Calculated properties

With DFT (r2SCAN), we obtain for Na₅LiAl₂F₁₂ (R3) a mean atomic volume of 11 Å³ per atom.

Calculations on a Sb-on-Te substitution (site 1 of 2) in W₄S₃Se₃Te₂ (P3m1) (sublattice concentration 1/6) with rev-vdW-DF2 (remark: doubtful) yield a total magnetization of the cell of 0.497 μ_B and a largest single-site spin moment (m_max) of 0.062 μ_B.

Calculations on SmOBr (P4/nmm) with optB86b-vdW (remark: 4f levels left out) yield an area-normalized exfoliation energy of 21.8 meV/Å^2, a monolayer ionization potential of 7.26 eV, a calculated difference between the minimum direct gap and the fundamental band gap of the freestanding monolayer of 0.00 eV, a calculated band gap increase from bulk to freestanding monolayer of 0.35 eV and a vacuum level offset ΔE_vac between the two sides of an isolated layer of 0.00 eV.

With DFT-PBEsol, we obtain for Y2ScGaN4 (R-3m) a harmonic average of the effective mass of holes over crystal directions of 0.563 m_0, a shear modulus (VRH average) of 85.94 GPa, a modulus of elasticity (Hill average) of 223.5 GPa, an elastic stiffness c11 of 332.8 GPa and an elastic stiffness c12 of 132.3 GPa.

Calculations on MnSI (Pmmn) (transition: Curie) with r2SCAN linear response yield a θCW (linear response) of 564 K and a magnon bandwidth from linear-response theory of 123 meV.

Calculations on Ba₂NiTeO₆ (R-3m) with r2SCAN+U yield a largest site-resolved magnetic moment of 1.68 μ_B, a saturation magnetization of 0.00 T and a FM stabilisation energy against the most favourable competing order of -13 meV per magnetic atom.

Calculations on CsAgF₅ (P4/nmm) with DFT (r2SCAN) yield a crystal density of 4.23 g/cm^3, a formation energy with respect to competing phases of 28 meV atom⁻¹ and an atomisation energy per atom of 2.80 eV atom⁻¹.

Calculations on Na₂CuAu₃ (R-3m) with DFT (r2SCAN) yield a net spin moment of 0.0 Bohr magnetons per atom.

Calculations on RbBaYF₆ (P-6) (temperature: 300) with Boltzmann equation in PET-MAD, on a structure that the potential relaxed and DFT didn't yield an orientationally averaged κph at T = 300 K from the BTE with MLIP force constants of 2.15 W/mK, a maximum directional lattice thermal conductivity κ_lat at T = 300 K (BTE with MLIP force constants) of 2.55 W/mK, a κL along the lowest-κ direction at 300 K (MLIP, BTE) of 1.95 W/mK, a κL,max/κL,min at 300 K (MLIP, BTE) of 1.31, an average lattice thermal conductivity without isotope scattering at 300 K from the Boltzmann transport equation with a machine-learned interatomic potential of 2.15 W/mK and an average phonon linewidth-to-frequency ratio at 300 K from the Boltzmann transport equation with a machine-learned interatomic potential of 5.2 %.

With r2SCAN+U, we obtain for Li₂Fe₄O₇ (P-1) a mean atomic volume of 10 Å³ per atom.

With DFT (r2SCAN), we obtain for Mn3RhPd2As3 (Amm2) a crystal density of 8.26 g/cm^3, an atomisation energy per atom of 4.00 eV atom⁻¹ and an electronic DOS g(EF) of 0.388 per eV per atom.

With RPBE, we obtain for AlBAs₂ (P3m1) a calculated E_gap of 0.2 eV.

With r2SCAN+rVV10, we obtain for CaBeSi (P6₃/mmc) a net spin moment of 0.0 Bohr magnetons per atom.

With DFT (r2SCAN), we obtain for BaSrNp₂N₆ (I222) a crystal density of 8.43 g/cm^3, a formation energy with respect to competing phases of 18 meV atom⁻¹ and an atomisation energy per atom of 5.29 eV atom⁻¹.

Calculations on Li5ZnSnSb (R3m) with r2SCAN+rVV10 yield a crystal density of 4.14 g/cm^3, a formation energy with respect to competing phases of 27 meV atom⁻¹ and an atomisation energy per atom of 2.52 eV atom⁻¹.

With PBEsol+DMFT at 1200 K with a fixed double counting, paramagnetic, we obtain for Rh₂CoGa (Fm-3m) (double counting: fixed, kelvin: 1200) a DMFT spectral gap in the paramagnetic state of 0.0 eV, a largest screened local moment along one axis from paramagnetic DMFT of 2.0 μ_B and a maximum DMFT instantaneous local moment √⟨m_z²⟩ of 2.10 μ_B.

With optB88-vdW, we obtain for HfZrS₂TeSe (P3m1) ((2+2) SL) (remark: doubtful: it includes the strain energy of another functional's geometry) an E_form of -1.5 eV atom⁻¹.

With r2SCAN+rVV10, we obtain for AcOI (P4/nmm) a bulk modulus of 30 GPa.

With DFT (r2SCAN), we obtain for SnGe₂O₅ (P-1) a crystal density of 6.09 g/cm^3, a formation energy with respect to competing phases of 117 meV atom⁻¹ and an atomisation energy per atom of 4.76 eV atom⁻¹.

With an optimally tuned hybrid with spin-orbit coupling, we obtain for half-Heusler LiCdP (F-43m) a calculated E_gap of 1.4 eV. Measurements on it find a band gap of 1.3 eV (half-Heusler).

Calculations on PaPd₃B (Pm-3m) (spin-unpolarized) with DFT (r2SCAN) yield an E_form of -0.3 eV atom⁻¹.

Calculations on GdSi (Pnma) with DFT-PBE yield a mean atomic volume of 22 Å³ per atom. Experimentally, it has a volume of 22.12 Å³/atom (diffraction).

Calculations on ThPtP (I4₁md) (wavelength: 633, thickness: 10) with PBEsol, from the optical spectrum yield a ħω_p (Drude) of 2.86 eV.

With hybrid DFT (HSE06), we obtain for Pb₂MgWO₆ (Pmn2₁) a calculated E_gap of 3.5 eV.

With DFT-PBEsol, we obtain for HfSiS (P4/nmm) a shear modulus (VRH average) of 104.1 GPa, a modulus of elasticity (Hill average) of 253.3 GPa, an elastic stiffness c11 of 278.0 GPa, an elastic stiffness c12 of 87.93 GPa, an elastic stiffness c13 of 86.89 GPa and an elastic stiffness c33 of 262.6 GPa.

With DFT (r2SCAN), we obtain for Tl(CN)2 (I41/a) (remark: without LO-TO splitting) a highest phonon wavenumber at q = 0 (without LO–TO splitting) of 2235 cm⁻¹.

With r2SCAN+rVV10, we obtain for TlMgCl₃ (Cmcm) a net spin moment of 0.0 Bohr magnetons per atom.

Calculations on AlB2-type ZrB2 (P6/mmm) (+1% biaxial strain in the (10-10) plane) with DFT-PBEsol yield a mean atomic volume of 10 Å³ per atom. When unstrained ZrB2 (P6/mmm) is measured, the volume is 10.18 Å³/atom (diffraction).

Calculations on α-Ti (P63/mmc) (-3.6% biaxial strain in the (0001) plane) with DFT-PBEsol yield an electrical resistivity at 300 K of 50 μΩ·cm. Experimentally, unstrained Ti (α, hcp, P63/mmc) has a resistivity of 42 μΩ cm (293 K).

Calculations on C15 CaIr2 (Fd-3m) with DFT-PBE yield a mean atomic volume of 18 Å³ per atom.

Calculations on NaCaC₈ (Cmmm) with r2SCAN+rVV10 yield a net spin moment of 0.0 Bohr magnetons per atom.

Calculations on TiTaNb2 (Fm-3m) with PET-MAD-S 1.6 (machine-learned potential) yield a lowest q = 0 optical phonon frequency ν_opt (minus sign if imaginary) of 127.2 cm⁻¹.